Computed values

| Formula | Symmetry | Case | Functional | Result | lab value |
|---|---|---|---|---|---|
| CdAl4Sb4S | R3m, #160 | F replacing S (F_S), defect formation energy minimized over growth conditions | r²SCAN+rVV10 with HSE06 band edges | formation energy (charge +1, Fermi level at VBM) 1.16 eV; formation energy (charge 0, Fermi level at VBM) 2.31 eV; formation energy (charge -1, Fermi level at VBM) 2.74 eV; formation energy (charge -2, Fermi level at VBM) 4.26 eV; formation energy (charge -3, Fermi level at VBM) 6.01 eV | - |
| C22H32CdN12O10 | P-1, #2 | - | r²SCAN+rVV10 | nearest-neighbour bond length d(Cd–O) 2.23 Å | - |
| NiMnPdS4 | Imma, #74 | - | r²SCAN | nickel electric field gradient (Vzz) 1.84 ×10²¹ V/m²; asymmetry parameter η of the Ni EFG tensor 0.47; Ni quadrupolar coupling constant CQ (absolute value) 7.21 MHz; highest zero-field quadrupole resonance frequency of the Ni nuclei 3.74 MHz; manganese electric field gradient (Vzz) -2.14 ×10²¹ V/m²; asymmetry parameter η of the Mn EFG tensor 0.05 | - |
| Cs3AgHg2Cl8 | P-3m1, #164 | - | HSE | calculated lowest direct bandgap 2.74 eV; bandgap calculated with spin–orbit coupling (SOC) 2.68 eV; calculated minimum vertical band gap in the presence of SOC 2.68 eV | - |
| Nb2V9SiB6 | P4/mcc, #124 | - | r²SCAN | D_calc 6.20 g/cm3; signed distance to the hull of all other phases (positive above) 109 meV/atom; cohesive energy Ec 6.04 eV atom⁻¹; electronic DOS g(EF) 0.36 per eV per atom | - |
| Ag2CdO4 | I41/a, #88 | absolute temperature 300 K | r²SCAN | frequency at which the normalised accumulated lattice thermal conductivity reaches 50% 57 cm^-1; frequency at which the normalised accumulated lattice thermal conductivity reaches 90% 164 cm^-1 | - |
| Y2ScN3 | P-3m1, #164 | Sc vacancy (V_Sc), defect formation energy minimized over growth conditions | r²SCAN with HSE06 band edges | formation energy (charge +3, Fermi level at VBM) 5.29 eV; formation energy (charge -2, Fermi level at VBM) 7.84 eV; formation energy (charge -3, Fermi level at VBM) 7.89 eV | - |
| BaSn2P2 | R-3m | - | r²SCAN | magnetization M 0.00 μ_B/atom | - |
| Ta3Nb2Rh | P4/mmm, #123 | - | GAM | calculated electronic band gap 0.00 eV | - |
| Cd2Sn2AsP3 | C2, #5 | Sb replacing Sn (Sb_Sn), defect formation energy minimized over growth conditions | r²SCAN+rVV10 with HSE06 band edges | formation energy (charge +1, Fermi level at VBM) 0.32 eV; formation energy (charge 0, Fermi level at VBM) 1.28 eV | - |
| Pa3Ru9B2 | P-3m1, #164 | - | r²SCAN | shear modulus μ 104 GPa; E-modulus 274 GPa | - |
| chalcopyrite MgSiAs2 | - | - | a fit to the RPA's screening (on r²SCAN's bands) | inverse screening length μ 1.16 Å⁻¹ | - |
| (001)-oriented Li3MgNiO2F3 surface | P4/nmm, #129 | - | r²SCAN | surface energy 0.45 J/m² | - |
| Hf2VSi2Ge | Cmmm | - | N12 | calculated electronic band gap 0.00 eV | - |
| C9H18N4O6 | P1, #1 | - | r²SCAN+rVV10 | electron occupation of the 2p subshell per nitrogen atom 4.0; occupied N 2p band centre relative to the VBM -5.46 eV | - |
| Cu2HgSiSeS3 | Cm, #8 | - | r²SCAN | 11 component of the elastic stiffness tensor in Voigt notation 135 GPa; 12 component of the elastic stiffness tensor in Voigt notation 41.3 GPa; 13 component of the elastic stiffness tensor in Voigt notation 62.7 GPa; 22 component of the elastic stiffness tensor in Voigt notation 121 GPa; 23 component of the elastic stiffness tensor in Voigt notation 64.8 GPa; 33 component of the elastic stiffness tensor in Voigt notation 95.4 GPa | - |
| thortveitite-type Cu2As2O7 | - | - | GGA-PBEsol | average volume per atom 12.4 Å3/atom | Cu2As2O7 (C2/c): volume = 12.40 Å³/atom (293 K, diffraction) |
| PbSe | P63/mmc, #194 | - | r²SCAN+rVV10 shifted to the HSE06 gap | calculated absorption onset relative to the band gap 0.02 eV; direct absorption edge (α = 10 μm⁻¹) 2.10 eV; ideal solar cell efficiency η (thickness L = 0.5 μm, direct absorption) 29.4 % | - |
| BaAlSi4O3N5 | Cmc21, #36 | absolute temperature 300 K | r²SCAN | lattice contribution to the thermal conductivity 2.9 W/mK; κL (isotopically pure) 3.0 W/mK; κ_lat (grain size 100 nm) 2.8 W/mK; lattice contribution to the thermal diffusivity 1.5 mm²/s; volumetric heat capacity at constant volume 1.93 MJ/(m³ K); heat-capacity-weighted anharmonic linewidth-to-frequency ratio in percent 2.3 | - |
| Ce2Ru2Sn | Cmmm, #65 | Sn-119 Mossbauer data | r²SCAN | Sn isomer shift relative to CaSnO3 or SnO2 1.97 mm/s; quadrupole splitting (QS) at the Sn site 1.92 mm/s; tin electric field gradient (Vzz) -23.1 ×10²¹ V/m²; asymmetry parameter η of the Sn EFG tensor 0.08 | - |
| ZrO(C2O4) | C2/c, #15 | - | HSE06+D3 | magnetization M 0.00 μ_B/atom | - |
| Ca14Zn4Al12O35 | F23 | - | r²SCAN+SOC | r2SCAN gap with SOC 0.29 eV | - |
| USnCl6 | P-31c, #163 | - | r²SCAN+U | average volume per atom 30.8 Å3/atom | - |
| Y2SeS2 | Immm, #71 | absolute temperature 300 K | r²SCAN+rVV10 | percentage ratio of third-order to harmonic forces under classical thermal sampling 17; 100 × τ_4ph⁻¹/τ_total⁻¹ for heat-carrying modes 15; percentage of κ_lat carried by phonon coherences 1 | - |
| Sr2MnSnO6 | I4/m, #87 | - | r²SCAN+rVV10 | largest atomic spin magnetic moment 2.612 μ_B | - |
| NaTiVTe4 | P1, #1 | - | r²SCAN+rVV10 | heat of formation -0.78 eV atom⁻¹ | - |
| Zr3MoSi4O16 | Pmm2, #25 | - | r²SCAN | average volume per atom 10.8 Å3/atom | - |
| TiNiAuZn | F-43m, #216 | - | r²SCAN | N(EF) 0.75 per eV per atom | - |
| TaO(AsO4) | P4/n, #85 | - | r²SCAN | nearest-neighbour bond length d(As–O) 1.68 Å; nearest-neighbour bond length d(Ta–O) 1.83 Å | - |
| Pd5Pt2Cu | Immm | - | r²SCAN | nearest-neighbour bond length d(Pd–Cu) 2.74 Å; dNN(Pd–Pd) 2.74 Å; nearest-neighbour bond length d(Pd–Pt) 2.74 Å | - |
| Na2CaZrSe4 | P2/m | - | r²SCAN+rVV10 | me*[010] 0.27 m0; electron effective mass along a direction 2° from [101] 0.95 m0; me* along [10−1] 5.4 m0 | - |
| KInMo2O8 | P-3m1, #164 | - | SevenNet-0 (machine-learned potential) | average volume per atom 19.2 Å3/atom | KInMo2O8 (Pnma): volume = 15.81 Å³/atom (diffraction) |